Simulation summary

According to WC, InScN2 (R-3m) has a computed smallest direct gap of 1.474 eV.
According to r2SCAN shifted to the HSE06 gap, TlPTeO5 (P-1) has a refractive index at 589 nm (at 19° from c) of 1.85, a refractive index at 589 nm (at 19° from a) of 1.96 and a refractive index at 589 nm (at 46° from b) of 2.00.
According to PET-OMat-S (machine-learned potential), BiZnCu (F-43m) has a shear modulus (Hill average) of 11.46 GPa, a Young's modulus (Hill average) of 32.12 GPa, an elastic constant C11 of 70.63 GPa, an elastic constant C12 of 45.72 GPa, an elastic constant C44 of 10.85 GPa and a Poisson's ratio (Hill average) of 0.401.
According to r²SCAN, BiAsO3 (P2_1/c) has a quadrupole coupling size (As) of 186 MHz and a highest NQR line (As) of 93.7 MHz.
According to r²SCAN, InSr6Ge2 (Immm) has a largest spin moment within a sphere of 0.13 μB.
According to r2SCAN with HSE06 band edges, a selenium-on-sulfur substitution in Li4P2S6 (P-3m1) (site 6i at 0.23 0.77 0.24, in the growth that favours it most) (remark: further charges may be stable) has a formation energy with Fermi level in mid gap of 0.09 eV.
At the DFT-LDA level, orthorhombic ScLaO3 (Pnma) shows a lattice constant a of 5.710 Å, a lattice constant b of 7.962 Å and a lattice constant c of 5.595 Å. As measured, it has a = 5.791, b = 8.095, c = 5.68 Å (diffraction, on the paper's own axes).
At the HSE level, CaB2F8 (C2/m) shows an electronic permittivity of 1.79, a refractive index of 1.34, a birefringence of 0.013, a reflectance below the gap of 0.021 and an electronic polarisability of 7.01 Å³ per formula unit. When CaB2F8 (Pbca) is measured, the refractive index is 1.36 (single crystal, at 589 nm, middle principal value) and the size of the birefringence is 0.002 (single crystal, at 589 nm).
According to r²SCAN, P-doped ScSi(010)/Si(001) interface (P on Si site) (0.42×10¹⁴ per cm²) (remark: the Fermi level reaches a band edge; an idealized interface; this method failed its lab check) has a shift of the electron barrier (doped less clean) of 0.00 eV.
At the r²SCAN level, SnLaSbSe6 (P312) shows a volume of 29.4 Å³ per atom.
At the r2SCAN+rVV10 level, monolayer PdSe2 on Ag(111) shows a unrelaxed work of separation of 0.927 J/m², a spacing of 2.402 Å, a work function of the contact of 4.553 eV and a change of vacuum level on adding the sheet of 0.127 eV.
According to r²SCAN, MnMoTaTi (P4mm) has a volume of 15.8 Å³ per atom.
According to TASK, Al4NAs2Sb (I-4) has an electron effective mass of 0.21 electron masses.
At the r2SCAN+rVV10 level, FeRbS2 (C2/c) shows a rms displacement at 298 K (S, a) of 0.136 Å, a rms displacement at 298 K (S, b) of 0.141 Å and a rms displacement at 298 K (S, c) of 0.117 Å.
At the r2SCAN+U+rVV10 level, MnCo2O6 (P-1) shows a formation energy of -1.12 eV per atom.
At the r²SCAN level, Ba2Li2TeO6 (R-3m) shows an energy above hull of 4 meV/atom, a cohesive energy of 4.70 eV/atom, a density of 5.70 g/cm³ and a formation energy with spin-orbit coupling of -2.276 eV/atom.